Crystal  Space group  Case  Functional  Remark  Result  measured
tetragonal Al2BiSb  I-42d  -  DFT (r2SCAN)  -  dimensionless Fröhlich hole–LO-phonon coupling strength 0.10; Fröhlich coupling constant α<sub>e</sub> 0.041  -
glassy As<sub>22</sub>Ge<sub>15</sub>Te<sub>63</sub>  -  -  r2SCAN+rVV10  a learned potential made the glass  mean Born effective charge (BEC) on arsenic atoms 0.75 e; mean Born effective charge (BEC) on germanium atoms 2.02 e; mean Born effective charge (BEC) on tellurium atoms -0.73 e  -
GaCo<sub>11</sub>  P-3m1, trigonal  compare: mixture  DFT (PBEsol)  -  PBEsol equilibrium volume 10.58 Å³/atom; energy of formation ΔE<sub>f</sub> (GGA-PBEsol) -0.030 eV atom⁻¹; PBEsol max. site moment 1.65 Bohr magnetons  -
Pd<sub>6</sub>Ge<sub>2</sub>Te  Pnma, orthorhombic  -  r2SCAN+rVV10  -  formation energy from the elements -0.4 eV atom⁻¹  -
ZrY<sub>2</sub>Sb<sub>3</sub>  I4/mmm, tetragonal  -  r2SCAN+rVV10  -  elastic stiffness constant C<sub>11</sub> 131 GPa; elastic stiffness constant C<sub>12</sub> 75.4 GPa; elastic stiffness constant C<sub>13</sub> 19.4 GPa; elastic stiffness constant C<sub>33</sub> 192 GPa; elastic stiffness constant C<sub>44</sub> 29.0 GPa; elastic stiffness constant C<sub>66</sub> 83.3 GPa  -
MgLiRbPo<sub>2</sub>  I-4m2, tetragonal  -  r2SCAN+rVV10  -  Li quadrupolar coupling constant C<sub>Q</sub> (absolute value) 0.011 MHz; highest NQR transition frequency for Li 0.006 MHz; V<sub>zz</sub>(Mg) 0.25 ×10²¹ V/m²; η of the EFG at Mg 0.00; Mg quadrupolar coupling constant C<sub>Q</sub> (absolute value) 1.22 MHz; highest NQR transition frequency for Mg 0.365 MHz  -
4H-aluminum nitride  -  -  DFT (r2SCAN)  without LO-TO splitting  highest-frequency Γ mode without LO–TO splitting 853 1/cm  AlN (F-43m): highest zone-centre phonon = 646 cm⁻¹ (film, infrared spectroscopic ellipsometry)
Ti4N3  Cmmm  -0.75% uniaxial strain along [010]  DFT (r2SCAN)  -  unit-cell edge length a 5.977 Å; b 8.342 Å; c-axis lattice parameter 3.003 Å; crystal density 5.178 g/cc; ⟨d<sub>NN</sub>⟩ 2.067 Å; minimum first-shell coordination distance d<sub>min</sub> of Ti 2.052 Å  -
BiCaBa<sub>2</sub>O<sub>6</sub>  Fm-3m, cubic  -  r2SCAN+rVV10  -  calculated energy gap 0.0 eV  -
glassy Ge<sub>31</sub>Se<sub>21</sub>Te<sub>48</sub>  -  -  r2SCAN+rVV10  a learned potential made the glass  harmonic lattice specific heat C<sub>V</sub> at 500 K 0.245 J g⁻¹ K⁻¹; harmonic lattice specific heat C<sub>V</sub> at 600 K 0.246 J g⁻¹ K⁻¹  -
Al<sub>2</sub>ZnFe<sub>5</sub>  I4/mmm, tetragonal  -  DFT (r2SCAN)  -  Fe 3d contribution to N(E<sub>F</sub>) in states per eV per Fe atom 1.02; Zn 3d contribution to N(E<sub>F</sub>) in states per eV per Zn atom 0.014; Al 3p contribution to N(E<sub>F</sub>) in states per eV per Al atom 0.27  -
Ba5Cr5O14  P-3m1  -  DFT (r2SCAN)  -  Fermi-level spin polarization 100 %  -
ZnNi<sub>2</sub>Ca<sub>8</sub>  Cm, monoclinic  -  DFT (r2SCAN)  -  Zn quadrupolar coupling constant C<sub>Q</sub> (absolute value) 5.48 MHz; highest NQR transition frequency for Zn 1.50 MHz  -
SnGd<sub>2</sub>I<sub>2</sub>  R-3m, rhombohedral  -  r2SCAN+rVV10  -  bulk modulus B 24 GPa  -
LiB<sub>13</sub>C<sub>2</sub>  Imma, orthorhombic  P-for-C substitution  r2SCAN with HSE06 band edges  -  full width at half maximum of the emission band at 300 K for electron capture at charge 0 0.49 eV  -
In3(PO4)2  I-43d  -  DFT (r2SCAN)  -  electron band mass 1.90 m_0  -
Mg<sub>3</sub>SrGe<sub>2</sub>  C2/m, monoclinic  -  DFT (r2SCAN)  -  formation energy from the elements -0.4 eV atom⁻¹  -
SnCr<sub>4</sub>Se<sub>8</sub>  R-3m, rhombohedral  -  DFT (r2SCAN)  -  √⟨u_c²⟩ of Cr at 298 K 0.110 Å; u<sub>rms</sub> of Cr perpendicular to c at 298 K 0.105 Å; √⟨u_c²⟩ of Sn at 298 K 0.099 Å; u<sub>rms</sub> of Sn perpendicular to c at 298 K 0.128 Å; √⟨u_c²⟩ of Se at 298 K 0.114 Å; u<sub>rms</sub> of Se perpendicular to c at 298 K 0.104 Å  -
MnSc<sub>6</sub>P<sub>2</sub>  P-62m, hexagonal  -  DFT (r2SCAN)  -  elastic stiffness constant C<sub>11</sub> 155 GPa; elastic stiffness constant C<sub>12</sub> 50.6 GPa; elastic stiffness constant C<sub>13</sub> 51.4 GPa; elastic stiffness constant C<sub>33</sub> 104 GPa; elastic stiffness constant C<sub>44</sub> 64.5 GPa  -
RuCa<sub>2</sub>SbO<sub>6</sub>  P2<sub>1</sub>/c, monoclinic  -  DFT (r2SCAN)  -  T<sub>N</sub> 13 K; molecular-field ordering temperature 17 K; Curie-Weiss temperature θ<sub>CW</sub> -16 K; magnon bandwidth W 9.8 meV; highest magnon speed 6.3 km/s; slowest spin-wave velocity v<sub>sw</sub> 2.8 km/s  -
iron carbodiimide (FeCN<sub>2</sub>)  Cmcm, orthorhombic  -  DFT (PBEsol)  -  crystal density 4.118 g/cc; ⟨d<sub>NN</sub>⟩ 1.455 Å; unit-cell edge length a 2.975 Å; b 5.445 Å; c-axis lattice parameter 9.545 Å; mean Fe-site bond distance (CN = 6) 2.107 Å  -
Fe<sub>3</sub>VNb<sub>2</sub>  R-3m, rhombohedral  -  DFT (r2SCAN)  -  volume per atom 14 Å³/atom  -
Nb<sub>3</sub>Al<sub>5</sub>Ga<sub>6</sub>MgO<sub>24</sub>  Cm, monoclinic  -  r2SCANh, of the electrons alone, at long wavelengths  -  refraction index 1.948; optical anisotropy Δn 0.308  -
Sc4SeS2  R-3m  -  DFT (r2SCAN)  without LO-TO splitting  highest-frequency Γ mode without LO–TO splitting 340 1/cm  -